Computed values

## Y₆C₃Se₂S (C2/m), at 4.5 GPa
r²SCAN+SOC results
volume: 19.1 Å³/atom

## Rh₂CrGa (Fm3̄m)
DFT (r2SCAN) results
states at the Fermi level per eV per atom of its element (Rh 4d): 1.06
states at the Fermi level per eV per atom of its element (Cr 3d): 1.52
states at the Fermi level per eV per atom of its element (Ga 4s): 0.007
states at the Fermi level per eV per atom of its element (Ga 4p): 0.13

## Ba₃Hf₂ZrO₉ (P3̄m1), V(Ba)⁰ defect (site 1 of 2), supercell size: 45 atoms
hybrid DFT (HSE06) results
calculated widest gap near the Fermi level: 4.812 eV
calculated gap between filled and empty levels: 0.000 eV
net spin moment of the cell: 1.999 μB
largest spin moment on one atom: 0.110 μB

## SrPtO3 (Cmcm), holes
r²SCAN + spin-orbit coupling results
remark: The undoped crystal's own electrons and holes change the coefficient by 10 μV/K or more up to 10¹⁸ per cm³ at 900 K, and the second set's often at heavier doping and lower temperature too. Those values hang on the gap, and on giving electrons and holes the same relaxation time. r2SCAN usually makes a gap too narrow. HSE06 gives these bands a gap of 2.86 eV
Seebeck coefficient at 300 K (doping 1e+18 per cm³): 762 μV/K
Seebeck coefficient at 300 K (doping 1e+19 per cm³): 564 μV/K
Seebeck coefficient at 300 K (doping 1e+20 per cm³): 366 μV/K
Seebeck coefficient at 300 K (doping 1e+21 per cm³): 175 μV/K

## PrCd2 (P6/mmm)
DFT (r2SCAN) results
field gradient Vzz (Cd): 12.1 ×10²¹ V/m²
field gradient's asymmetry (Cd): 0.00

## YRh2Au (P4/mmm)
DFT (r2SCAN) results
states at Fermi level with spin-orbit coupling: 0.79 per eV per atom

## YMnRh₂ (Fm3̄m)
DFT (r2SCAN) results
elastic constant (C11): 203 GPa
elastic constant (C12): 101 GPa
elastic constant (C44): 55.5 GPa

## TlPbTeI (R3m)
r²SCAN+rVV10 results
energy of formation: -0.56 eV/atom

## CaTaN2 (R-3m)
rev-vdW-DF2 results
volume: 12.0 Å³/atom

## Heusler HfNi₂Al(110) slab, film thickness 10.6 Å
vdW-DF-cx results
remark: doubtful: it includes the strain energy of another functional's geometry
surface energy: 2.12 J/m2

## Y₅Sb₄Se (I4/mmm)
r²SCAN+rVV10 results
plasma frequency: 3.05 eV
rms Fermi velocity: 6.88 ×10⁵ m/s
resistivity times mean free path: 37.2 ×10⁻¹⁶ Ω m²
lowest plasma frequency: 2.68 eV
highest plasma frequency: 3.21 eV
resistivity times mean free path along best axis: 33.5 ×10⁻¹⁶ Ω m²

## NaCl-type plutonium monobismuthide
r²SCAN+rVV10 results
energy of formation: -0.71 eV/atom
measured: formation enthalpy = -117 kJ/mol (298 K)

## antimony (Imm2)
r²SCAN+rVV10 results
volume: 33.8 Å³/atom
measured: Sb (R-3m): volume = 30.21 Å³/atom (299 K, diffraction)

## SiC₂N₄ (100)/Ba₃P₁₄ (010)
r²SCAN+rVV10 results
work of separation: 1.12 J/m²
shortest distance across: 1.64 Å
interface dipole: 1.61 eV

## NpCm2N4 (Pbam)
hybrid DFT (HSE06) results
calculated least direct gap: 1.54 eV

## TiAs₂O₆F₂ (P3̄m1)
GAM results
mean electronic relative permittivity: 3.584
long-wavelength refractive index (mean over directions): 1.893
birefringence (extraordinary less ordinary index): -0.326

## LiTlSiF₆ (P312)
hybrid DFT (HSE06) results
calculated least direct gap: 6.53 eV
calculated band gap with spin-orbit coupling: 6.07 eV
calculated least direct gap with spin-orbit coupling: 6.28 eV

## Bi (0001) coating on LiNbO₃ (112̄0) (lithium niobate structure)
r²SCAN+rVV10 results
remark: this method failed a lab check: a work of adhesion's change between two substrates
work of separation: 0.330 J/m²
work of adhesion (at most twice the metal's surface energy): 0.327 J/m²
contact angle: 87.0 degrees

## Y2TiSnO7 (Imma), holes
HSE06 + spin-orbit coupling results
highest power factor over relaxation time (300 K): 23 ×10¹⁰ W/(m K² s)
highest power factor over relaxation time (600 K): 43 ×10¹⁰ W/(m K² s)
highest power factor over relaxation time (900 K): 51 ×10¹⁰ W/(m K² s)

## InAlSb₂ (I4̄2d), temperature: 600, bands: hse06, carriers: holes, doping: 19
strained cells' stresses (r²SCAN+rVV10) results
longitudinal modulus, as AMSET was given it: 88 GPa

## CrB-type HfAl (Cmcm)
DFT (r2SCAN) results
bulk modulus: 124 GPa

## Li4UO5 (I4/m)
hybrid DFT (HSE06) results
calculated band gap: 4.14 eV

## BaCrSe₂F (P2₁/m)
DFT (r2SCAN) results
highest phonon frequency: 483 cm-1
highest longitudinal phonon frequency at gamma: 483 cm-1
mean phonon frequency: 171 cm-1
Debye temperature of the mean phonon frequency: 328 K
widest phonon gap: 107 cm-1
zero point energy: 31.8 meV/atom

## Cr (110) coating on LaInO₃ (010) (orthorhombic perovskite structure)
r²SCAN+rVV10 results
remark: the interface didn't stay intact
spacing: 1.12 Å

## Mn₃SnH(111) slab (Pm3̄m)
DFT (r2SCAN) results
surface energy: 1.01 J/m2

## Ca(HSeO₃)₂·H₂O (P1̄)
DFT (r2SCAN) results
strongest infrared line: 2449 cm-1
strongest infrared line's intensity: 3884 km/mol
total infrared intensity: 13918 km/mol
highest polar longitudinal frequency: 3493 cm-1

## Mg₃Ni₂PdGa₃ (P6̄), -1% uniaxial strain parallel to [112̄0]
DFT (PBEsol) results
volume: 14.8 Å³/atom

## Ni₁₂IrGe₃ (P4/mmm), 193Ir Mössbauer spectrum
DFT (r2SCAN) results
isomer shift against Ir metal (Ir): 0.97 mm/s

## Mg₃Ti₂TaN₆ (C2/m)
DFT (r2SCAN) results
colour CIELAB (L*): 59
colour CIELAB (a*): -2
colour CIELAB (b*): -13
colour CIELAB (C*): 13

## ScPd2Sn2 (Pmmn)
DFT (r2SCAN) results
unscreened plasma energy of free electrons: 3.86 eV
least unscreened plasma energy over polarisations: 2.27 eV
lowest plasmon: 13.14 eV
sunlight absorbed by an opaque piece: 44 %
daylight through a 10 nm film: 24 %
width of hyperbolic range: 0.00 eV

## MgDy₂S₃ (P3̄m1)
PBEsol+SOC results
density of states within about 0.2 eV of the Fermi level: 1.901 states/eV per atom
largest spin moment on one atom: 4.372 μB
largest orbital moment on one atom, in size: 3.081 μB

## NaTaO₃/NaNbO₃ heterojunction (substrate: LaAlO₃(001))
a dielectric-dependent hybrid + spin-orbit coupling results
hole barrier from the first layer into the second: -0.200 eV
calculated first layer's gap: 4.474 eV
calculated second layer's gap: 3.529 eV